Simulation summary

With PBEsol, harmonic, we obtain for monoclinic I3 K1 Pd1 (space group P2/m) an edge ratio ν_high/ν_low of the lowest-frequency vibrational band gap calculated with PBEsol (1 if no gap opens) of 1.05, a zero-point vibrational energy calculated with PBEsol of 16.7 meV atom⁻¹, a harmonic lattice entropy at 298 K from PBEsol phonons of 264.5 J/(mol K) and a harmonic Cv(298 K) from PBEsol of 122.0 J/(mol K). With PET-OMAD-S (machine-learned potential), we obtain for cubic In1 Pd2 Y1 (space group Fm-3m) a lowest ω_opt(Γ) (< 0 if imaginary) of 78.30 1/cm, a direction-averaged CLTE at 300 K of 16.21 ppm/K, an overall Grueneisen parameter (T = 300 K) of 2.504, a Cp(300 K) of 100.76 J/(mol K) and an entropy S at T = 298.15 K of 174.28 J/(mol K). With r2SCAN, harmonic, at constant volume, we obtain for hexagonal N1 Ta3 Te3 (space group P6_3/m) (element: Te) a harmonic heat capacity CV at 298 K (r2SCAN) of 164.5 J/(mol K). With DFT-PBEsol, we obtain for NaAlSi (space group P4/nmm) (at 6 GPa) an entropy S at T = 298.15 K of 75.03 J/(mol K). With DFT (LDA), we obtain for Be5Co (space group F-43m) a lowest ω_opt(Γ) (< 0 if imaginary) of 302.7 1/cm, a direction-averaged CLTE at 300 K of 10.43 ppm/K, an overall Grueneisen parameter (T = 300 K) of 1.411, a Cp(300 K) of 102.24 J/(mol K) and an entropy S at T = 298.15 K of 75.00 J/(mol K). Calculations on tetragonal Ga2 N1 P1 (space group P-4m2) with PET-OMAD-S (machine-learned potential) yield a lowest ω_opt(Γ) (< 0 if imaginary) of 132.8 1/cm, a direction-averaged CLTE at 300 K of 7.758 ppm/K, a linear thermal expansion coefficient perpendicular to the c axis at 300 K of -4.663 ppm/K, an αc at 300 K of 32.60 ppm/K, an overall Grueneisen parameter (T = 300 K) of 1.206 and a Cp(300 K) of 82.44 J/(mol K). When Na1 Nb1 O3 (rhombic, Pbcm) is measured, the standard entropy is 117 J/(mol K) (298 K). Calculations on rhombohedral Na1 Nb1 O3 (space group R3c) with DFT-PBEsol yield a direction-averaged CLTE at 300 K of 8.746 ppm/K, an overall Grueneisen parameter (T = 300 K) of 1.114, a Cp(300 K) of 100.45 J/(mol K) and an entropy S at T = 298.15 K of 105.90 J/(mol K). Calculations on tetragonal B1 Pd6 Y2 (space group P4/mmm) with PET-MAD, harmonic, on a structure that the potential relaxed and DFT didn't yield an upper edge divided by lower edge of the lowest-frequency gap in the phonon spectrum computed with a machine-learning force field (1 without a gap) of 2.35, a ZPE (MLIP) of 29.7 meV atom⁻¹ and a vibrational contribution to the entropy at T = 298 K (ML potential) of 345.6 J/(mol K). In experiments on CaF2 (Fm-3m) at ambient pressure, the Grüneisen parameter is 1.83 (298 K) and the heat capacity is 68.7 J/(mol K) (300 K). In experiments on CaF2 (fluorite, Fm-3m) at ambient pressure, the linear thermal expansion coefficient is 19 10⁻⁶/K (273 to 373 K) and the standard entropy is 68.9 J/(mol K) (298.15 K). With DFT-PBE, we obtain for fluorite CaF2 (at 8 GPa) a lowest ω_opt(Γ) (< 0 if imaginary) of 290.0 1/cm, a direction-averaged CLTE at 300 K of 12.66 ppm/K, an overall Grueneisen parameter (T = 300 K) of 1.560, a Cp(300 K) of 65.19 J/(mol K) and an entropy S at T = 298.15 K of 63.48 J/(mol K). With a learned potential, harmonic, at constant volume, on a structure that the potential relaxed and DFT didn't, we obtain for monoclinic Ni2 Pd4 Pt3 V1 (space group P2/m) a MLIP harmonic CV(298 K) of 237 J/(mol K). With PET-OMat, harmonic, on a structure that the potential relaxed and DFT didn't, we obtain for rhombohedral Cr1 La1 Li3 N3 (space group R-3) an upper edge divided by lower edge of the lowest-frequency gap in the phonon spectrum computed with a machine-learning force field (1 without a gap) of 1.06, a ZPE (MLIP) of 68.1 meV atom⁻¹ and a vibrational contribution to the entropy at T = 298 K (ML potential) of 144.0 J/(mol K). Calculations on tetragonal Au2 Sc1 (space group I4/mmm) with PET-OMAD-S (machine-learned potential) yield a lowest ω_opt(Γ) (< 0 if imaginary) of 98.12 1/cm, a direction-averaged CLTE at 300 K of 12.51 ppm/K, a linear thermal expansion coefficient perpendicular to the c axis at 300 K of 12.35 ppm/K, an αc at 300 K of 12.83 ppm/K, an overall Grueneisen parameter (T = 300 K) of 2.144 and a Cp(300 K) of 73.68 J/(mol K).